ZnS (P42/mnm) | DFT (r2SCAN) | volume per atom: 20.6 A^3/atom [lab value: ZnS (4-layer polytype, P63mc): volume 19.81 Å³/atom (diffraction)]
Ca3RuInP4 (P2/m) | DFT (r2SCAN) | volume per atom: 22.7 A^3/atom
(LuₓGd₁₋ₓ)₂O₃ (x = 0.875) (Ia-3), statistically disordered mixed crystal | DFT (r2SCAN) | volume per atom: 14.1 A^3/atom
K₅AgBr₆ (C2/m) | r2SCAN+rVV10 | volume per atom: 32.6 A^3/atom
Ga2AlP3 (P3m1) | GFN1-xTB (tight binding) | volume per atom: 22.1 A^3/atom
LaSe₂Br₂ (P-1) | r2SCAN+rVV10 | volume per atom: 32.3 A^3/atom
ScSb₂Se₄Br (C2/m) | DFT (r2SCAN) | volume per atom: 27.6 A^3/atom
SrLa₂PbO₆ (R-3) | r2SCAN+rVV10 | volume per atom: 16.4 A^3/atom
RuRh (P-3m1), uniaxially strained by +3% along [11-20] | DFT (r2SCAN) | volume per atom: 13.9 A^3/atom
Al₂SnSi₃O₁₁ (P1) | SCAN+rVV10 | volume per atom: 13.2 A^3/atom
Ba₃SrTaNbO₉ (P3m1) | MACE-MPA-0 (machine-learned potential) | volume per atom: 16.2 A^3/atom
K₂NbO₃F (I4mm) | hybrid DFT (HSE06) | volume per atom: 15.4 A^3/atom